Computed values

tungsten trioxide (P4/nmm, tetragonal), compare: elements by RPBE => volume in RPBE 14.92 Å³ per atom, formation energy in RPBE -2.031 eV per atom [expt.: volume = 13.83 Å³/atom (diffraction); WO3 (P21/c): formation enthalpy = -847.9 kJ/mol (298 K)]